Simulation summary

- Na3LiCuTeO6 (space group C2): r2SCAN+U Bader partial charge averaged over Na sites 0.87 e, Bader partial charge averaged over Li sites 0.90 e, Bader partial charge averaged over Cu sites 1.19 e, Bader partial charge averaged over Te sites 3.35 e, Bader partial charge averaged over O sites -1.34 e
- As40Se18Te42 glass: r2SCAN+rVV10 (remark: a learned potential made the glass) density d 5.07 g/cm^3
- La5Ni2Cu5 (space group Cmcm, #63): r2SCAN meta-GGA compression modulus 58 GPa
- LaPd3Se4 (space group Pm-3n, #223): r2SCAN+rVV10 ρ_calc 7.35 g/cm^3, energy above the convex hull of competing phases -1 meV per atom, energy of cohesion 4.53 eV per atom, DOS at EF 0.41 per eV per atom
- BaMg2Sb2 (space group P-3m1, #164), oxygen replacing antimony (O_{Sb}): r2SCAN+rVV10 with HSE06 band edges unpaired electron count at charge +1 0.00, unpaired electron count at charge 0 1, unpaired electron count at charge -1 0.00
- Ti6GeBi2 (space group P-62m, #189): r2SCAN meta-GGA dip position in the reflection spectrum 500 nm, reflectance at the local minimum of the reflection spectrum 42 %
- V12FeGe3 (space group Pmmm, #47): r2SCAN meta-GGA m(Fe) -1.67 μB
- CaGeO3 (space group C2/c), at 600 K: r2SCAN meta-GGA 50% quantile of the κL-weighted phonon frequency distribution for a 100 nm grain size 84 1/cm, 90% quantile of the κL-weighted phonon frequency distribution for a 100 nm grain size 309 1/cm
- cadmium silicon diphosphide chalcopyrite: r2SCAN meta-GGA compression modulus 83 GPa [experimental value: bulk modulus 97 GPa (chalcopyrite)]
- gamma-ZrNiH3: r2SCAN meta-GGA zirconium electric field gradient (Vzz) 3.33 ×10²¹ V/m², Zr-site field-gradient asymmetry parameter 0.77, Zr quadrupolar coupling constant CQ (absolute value) 14.2 MHz, highest nuclear quadrupole resonance frequency of zirconium 3.89 MHz, nickel electric field gradient (Vzz) 2.06 ×10²¹ V/m², Ni-site field-gradient asymmetry parameter 0.13
- TiW2Mn (space group F-43m): r2SCAN meta-GGA 3d-projected electron count per Ti site in the occupied bands 2.9, normalized first moment of the occupied Ti 3d projected density of states about EF -1.97 eV, 5d-projected electron count per W site in the occupied bands 5.1, normalized first moment of the occupied W 5d projected density of states about EF -2.51 eV, 3d-projected electron count per Mn site in the occupied bands 5.7, normalized first moment of the occupied Mn 3d projected density of states about EF -2.29 eV
- Sr3Si2B6O16 (space group P-1, #2): r2SCAN meta-GGA hull distance 0.0 meV per atom, energy of cohesion 6.57 eV per atom, ρ_calc 3.72 g/cm^3
- Sr2NiAuAs2 (space group P-6m2, #187): r2SCAN meta-GGA calculated band gap Eg 0.0 eV
- IGZO (space group R3m, #160), silver at an interstitial site (Ag_{i}): HSE06 hybrid DFT zero-phonon line for electron capture in charge state +2 2.42 eV, Franck–Condon shift for electron capture at charge +2 0.98 eV, mean phonon energy of the q → q − 1 electron-capture transition with q = +2 59 meV, lower-bound Huang-Rhys factor for capture of an electron by the defect with charge +2 16.6, classical electron capture barrier for charge state +2 0.52 eV, PL band maximum ħω_max for radiative capture of a CBM electron in charge state +2 1.44 eV
- BaSiN2 (space group Cmce, #64), carbon replacing nitrogen (C_{N}), 8e site, x = 0.25, y = 0.4, z = 0.25, in the growth limit that most favours the defect: r2SCAN with HSE06 band edges formation energy with the Fermi level at midgap 1.17 eV
- CsCuS4 (space group P2_12_12_1, #19), vacant cesium site (Va_{Cs}), growth conditions giving the lowest defect formation energy: r2SCAN+rVV10 with HSE06 band edges (remark: further charges may be stable) defect formation energy at the valence band maximum (q = 0) 1.68 eV, defect formation energy at the valence band maximum (q = -1) 1.93 eV
- Mg3WN4 (space group C2/m, #12), (001) biaxial strain, ε = +1%: GGA-PBEsol harmonic mean of the directional hole effective masses 0.748 m0, ΔE vs. the undeformed cell 0.973 meV per atom, half-trace of the in-plane stress tensor (compression negative) 1.366 GPa
- barium fluorogermanate (space group R-3m, #166): r2SCAN meta-GGA K 60 GPa
- YMg2Pd2 (space group I4/mmm, #139): r2SCAN meta-GGA optical dielectric constant (real part, 633 nm) -12, imaginary permittivity ε″ at 633 nm 8.3
- Y3PO3 (space group C2/m, #12), positive charge carriers (holes): HSE06 with spin–orbit coupling highest power factor normalised by the relaxation time at room temperature 20 ×10¹⁰ W/(m K² s), highest power factor normalised by the relaxation time at 600 K 49 ×10¹⁰ W/(m K² s), highest power factor normalised by the relaxation time at 900 K 69 ×10¹⁰ W/(m K² s)
- rhombohedral InSe(0001) with a t-ZrO2(100) overlayer, lattice match 2: r2SCAN+rVV10 with HSE06 band edges VBM of the film relative to the substrate -1.12 eV, CBM of the film relative to the substrate 3.44 eV
- Sr3CaGe2 (space group Ibam, #72): r2SCAN with spin–orbit coupling band gap Eg including spin-orbit coupling (r2SCAN) 0.61 eV
- Mg8RhAg2 (space group C2/m): r2SCAN meta-GGA R(450 nm) 70 %, R(550 nm) 71 %, R(633 nm) 65 %, R(650 nm) 64 %
- Ca3Zn3Te2O12 garnet, ion: Mn2+, site: Ca: a hybrid's calculation of manganese's light (HSE06 ΔSCF on r2SCAN+U's structure, scaled to measurement) Eem(Mn²⁺) 2.4 eV
- Hf6CO2 (space group P-31m, #162): GGA-PBEsol elastic stiffness constant C33 311.3 GPa, elastic stiffness constant C44 75.57 GPa, Voigt-Reuss-Hill Poisson ratio ν_VRH 0.300, longitudinal acoustic velocity (polycrystalline average) 4.663 km s⁻¹, polycrystalline transverse sound velocity 2.492 km s⁻¹, Debye temperature derived from elastic moduli 334.2 K
- vanadium tetraphosphide (space group C2/c, #15): r2SCAN shifted to the HSE06 gap calculated energy difference ΔE (absorption onset minus band gap) 0.24 eV, threshold energy for direct absorption of 10 per micrometer 1.53 eV, linear absorption coefficient (direct transitions, 589 nm) 31 per μm, ideal solar cell efficiency η (thickness L = 0.5 μm, direct absorption) 24.7 %
- In2GeSe (space group I-42d, #122), mobile electrons: HSE06 with spin–orbit coupling highest power factor normalised by the relaxation time at room temperature 0.70 ×10¹⁰ W/(m K² s), highest power factor normalised by the relaxation time at 600 K 2.0 ×10¹⁰ W/(m K² s), highest power factor normalised by the relaxation time at 900 K 3.7 ×10¹⁰ W/(m K² s)
- MnCl2·4H2O (space group P21/c): r2SCAN+U+rVV10 shifted to the HSE06 gap long-wavelength index of refraction 1.61, high-frequency dielectric constant 2.60, index of refraction at 589 nm 1.63, Δn (long-wavelength limit) 0.051, 589 nm birefringence 0.054, Abbe number Vd 54 [experimental value: refractive index 1.575 (monoclinic, at 589 nm)]
- Mg8Pd2Ag (space group C2/m): r2SCAN meta-GGA lightness (L*) 88, a* -4, yellowness (b*) -1, CIELAB chroma C* 4
- Ti2AlN(0001)/WC(10-11) junction, lattice match 3: r2SCAN+rVV10 ideal work of separation 5.13 J/m^2, d_min (film–substrate) 2.32 Å, Φ(film) − Φ(substrate) 0.693 eV
- K3SbTe3 (space group P2_13, #198): r2SCAN+rVV10 hull distance 0.0 meV per atom, energy of cohesion 2.80 eV per atom, ρ_calc 3.78 g/cm^3, formation enthalpy with spin-orbit coupling -0.927 eV per atom
- LiCrF4 (space group I4_1md, #109): r2SCAN+U V/N 10 Å³/atom